{"compound": "triclinic C11H11NO5Zn", "space_group": "P-1", "method": "r²SCAN+rVV10", "calculated E_gap [eV]": 3.39}
{"compound": "orthorhombic In1 Ru3 Sc2", "space_group": "Cmmm", "method": "HSE06", "calculated E_gap [eV]": 0.00}
{"compound": "tetragonal Nd1 Ni1 Pt2 Si1", "space_group": "P4mm", "method": "r2SCAN", "remark": "4f levels left out", "calculated E_gap [eV]": 0.00}
{"compound": "Cs2KPb3Po(CO3)2F3", "space_group": "P3m1", "method": "HSE06", "calculated E_gap [eV]": 1.58}
{"compound": "tetragonal Al3 Au1 In2 Se8", "space_group": "P-4", "system": "at the lattice parameters of AgAl3In2Se8", "method": "HLE16", "calculated E_gap [eV]": 1.18}
{"compound": "CsSb2S4", "space_group": "P-1", "measured": "band gap = 2.05 eV (experimental gap quoted from McCarthy and Kanatzidis)", "method": "GW (G0W0@r²SCAN)", "calculated E_gap [eV]": 2.13}
{"compound": "Na2PdF4", "space_group": "P21/c", "method": "GW (G0W0@r²SCAN)", "calculated E_gap [eV]": 5.39}
{"compound": "hexagonal Cu1 La3 Se7 Sn1", "space_group": "P63", "method": "HSE06", "calculated E_gap [eV]": 2.23}
{"compound": "monoclinic N1 S1 Sc4", "space_group": "C2/m", "method": "HSE06", "calculated E_gap [eV]": 0.00}
{"compound": "tetragonal Ga1 Pd3 Sb4 Sr2", "space_group": "P-4m2", "method": "r2SCAN", "calculated E_gap [eV]": 0.00}
{"compound": "trigonal As2 Ca1 Mg2", "space_group": "P-3m1", "method": "LDA", "calculated E_gap [eV]": 1.19}
{"compound": "InB2As3", "space_group": "Imm2", "system": "on the lattice of GaB2As3", "method": "PBEsol", "calculated E_gap [eV]": 0.00}
{"compound": "trigonal Mg5 Te6 Zn1", "space_group": "P-31m", "method": "r²SCAN+rVV10", "calculated E_gap [eV]": 0.30}
{"compound": "tetragonal Br5 Cs2 Ni1", "space_group": "I4mm", "method": "HISS", "calculated E_gap [eV]": 1.12}
{"compound": "double perovskite Cs2TlAgBr6", "measured": "band gap = 0.95 eV", "method": "PBE0", "calculated E_gap [eV]": 0.78}
{"compound": "tetragonal Ge1 Ni2 Pd2 Si1", "space_group": "P4mm", "method": "HSE06", "calculated E_gap [eV]": 0.00}
{"compound": "WB4", "space_group": "P63/mmc", "method": "HSE06", "calculated E_gap [eV]": 0.00}
{"compound": "MgO (magnesia)", "system": "under uniaxial strain of -1% in the [001] direction", "measured": "unstrained MgO (Fm-3m): band gap = 7.7 eV (approximate)", "method": "HSE06", "calculated E_gap [eV]": 6.64}
{"compound": "cubic SeO2 (selenium(IV) oxide)", "space_group": "Fm-3m", "method": "DD-r²SCANH", "calculated E_gap [eV]": 1.05}
{"compound": "trigonal Cl1 Fe1 O6 Rb1", "space_group": "P312", "method": "PBE0", "calculated E_gap [eV]": 3.92}
{"compound": "NaLa(SeO4)2", "space_group": "P-1", "method": "HSE06", "calculated E_gap [eV]": 5.86}
{"compound": "monoclinic Cl7 Nb3 Se5", "space_group": "P21/m", "system": "r2SCAN+rVV10 optimized structure", "measured": "band gap = 1.49 eV (monoclinic, 300 K)", "method": "HLE17", "calculated E_gap [eV]": 1.20}
{"compound": "monoclinic K1 Nb1 S4", "space_group": "C2/c", "method": "HSE06", "calculated E_gap [eV]": 1.49}
{"compound": "Ta2Mn3Ni", "space_group": "P63/mmc", "method": "PBEsol", "calculated E_gap [eV]": 0.00}
{"compound": "orthorhombic Ca2 N3 Ta1", "space_group": "Cmc21", "method": "HSE06", "calculated E_gap [eV]": 4.04}
{"compound": "monoclinic Ir1 Pt1 Sb4", "space_group": "P21/c", "method": "r2SCAN", "calculated E_gap [eV]": 0.00}
{"compound": "monoclinic K2 Np1 Pa2 Se6", "space_group": "C2/m", "method": "HSE06", "calculated E_gap [eV]": 0.33}
{"compound": "hexagonal lanthanum(III) bromide", "system": "r2SCAN+rVV10 optimized structure", "measured": "band gap = 5.9 eV", "method": "CAM-B3LYP", "calculated E_gap [eV]": 7.60}
{"compound": "orthorhombic K1 Li1 Pa1 S3", "space_group": "Cmcm", "method": "HSE06", "calculated E_gap [eV]": 2.39}
{"compound": "HfCl2", "space_group": "P63/mmc", "method": "rev-vdW-DF2", "calculated E_gap [eV]": 0.70}
{"compound": "Zr2HfN", "space_group": "P63/mmc", "system": "on the lattice of Zr2TiN", "method": "HSE06", "calculated E_gap [eV]": 0.00}
{"compound": "Sr6As3O2", "space_group": "I4/mmm", "method": "r²SCAN+rVV10", "calculated E_gap [eV]": 0.00}